DFT results

* BaSrPt2O6 (P2_1/m), pH: 7: a Pourbaix diagram (r2SCAN, with tabulated energies of ions and oxides) ΔG_pbx (pH 7, 1.23 V) 0.24 eV atom⁻¹, dissolved plus gaseous atom fraction on an O- and H-free basis (pH = 7, E = 1.23 V) 50 %, volume of oxygen-bearing solid decomposition products relative to the original volume at 1.23 V and pH 7 0.4
* Na2PtCuAl4Ge2 (I4/mmm), pH: 7: a Pourbaix diagram (r2SCAN, with tabulated energies of ions and oxides) ΔG_pbx (pH 7, 1.23 V) 5.00 eV atom⁻¹, dissolved plus gaseous atom fraction on an O- and H-free basis (pH = 7, E = 1.23 V) 20 %, volume of oxygen-bearing solid decomposition products relative to the original volume at 1.23 V and pH 7 1.4
* tantalum disulfide (P-6c2), pH: 7: a Pourbaix diagram (r2SCAN+rVV10, with tabulated energies of ions and oxides) ΔG_pbx (pH 7, 1.23 V) 6.39 eV atom⁻¹, dissolved plus gaseous atom fraction on an O- and H-free basis (pH = 7, E = 1.23 V) 67 %, volume of oxygen-bearing solid decomposition products relative to the original volume at 1.23 V and pH 7 0.7